Task: estimate the r2SCAN+rVV10 result for PrRuRh2B2 (P6222).
Answer: average volume per atom 13.3 Å^3/atom

Task: estimate the PET-OMAD-S (machine-learned potential) result for niobium monophosphide (NbP) (I41md) (at 3 GPa).
Answer: modulus of rigidity (Hill average) 96.95 GPa, modulus of elasticity (Hill average) 248.5 GPa, elastic constant C11 307.4 GPa, elastic constant C12 166.2 GPa, elastic constant C13 132.0 GPa and elastic constant C33 251.6 GPa
When NbP (tetragonal non-centrosymmetric, I41md) at ambient pressure is measured, the C11 is 350 GPa (single crystal, 77 K, ultrasound pulse-echo). When NbP (tetragonal, I41md) at ambient pressure is measured, the C33 is 280 GPa (1.8 K, ultrasound pulse-echo with density).

Q: What does GGA-PBEsol give for BaTaNbO6 (P-6)?
A: The computed minimum direct band gap is 3.88 eV.

Q: What does r²SCAN give for silver tetrathioarsenate (Ag3AsS4) (Pmn21)?
A: The average volume per atom is 22.6 Å^3/atom.
Experimentally, it has a volume of 22.33 Å³/atom (diffraction).

Q: What does r²SCAN give for AgIn2Te3I (Cm)?
A: The magnetic moment is 0.00 Bohr magnetons per atom.

Task: estimate the GGA-PBE result for O3-NaTiO2 (R-3m).
Answer: formation enthalpy -2.44 eV per atom

Task: estimate the r²SCAN result for CoAlV2O8 (Cm).
Answer: total (electronic + ionic) dielectric constant 18.2

Q: What does LDA give for HfSiO4 (I41/amd)?
A: The total (electronic + ionic) dielectric constant is 11.4.
Experiment gives it a static permittivity of 9.71 (powder, LCR meter at 1 MHz).

Task: estimate the PET-OMAD-S (machine-learned potential) result for LiHgN (F-43m) (remark: doubtful: the cell is unstable against strain in DFT).
Answer: elastic constant C11 154.1 GPa, elastic constant C12 41.61 GPa and elastic constant C44 -27.12 GPa

Q: What does GGA-PBEsol give for InGaAlAs3 (Imm2)?
A: The average volume per atom is 24.5 Å^3/atom.

Q: What does r²SCAN give for IrPtSnSb (P3m1)?
A: The average volume per atom is 20.0 Å^3/atom.

Q: What does r²SCAN give for LiEuAs (P-6m2)?
A: The density ρ is 5.75 g/cm^3, the formation energy with respect to competing phases is 87 meV per atom, the E_coh is 3.33 eV per atom and the DOS(EF) is 0.50 per eV per atom.

Q: What does GGA-PBE give for Ba2ZnAlGe2 (P-6m2)?
A: The formation enthalpy is -0.49 eV per atom.

Q: What does GGA-PBEsol give for GaAl2NAs2 (I-4m2)?
A: The density ρ is 4.515 g/cm^3, the mean nearest-neighbour (NN) spacing is 2.208 Å, the lattice constant a is 3.750 Å, the cell parameter along the c axis is 15.04 Å and the avg. NN distance at the N site (4 neighbors) is 2.031 Å.

Task: estimate the MACE-MPA-0 (machine-learned potential) result for Zr5CuPb3 (P63/mcm) (at 1 GPa).
Answer: average volume per atom 22.1 Å^3/atom

Task: estimate the r²SCAN result for Li2PdAl (F-43m).
Answer: solar-weighted absorptance of a planar surface 16 %, Q_LSP (−ε′/ε″) at 633 nm 3.42, R at 633 nm 87 % and light transmittance τv of a layer of thickness 10 nm under daylight illumination 52 %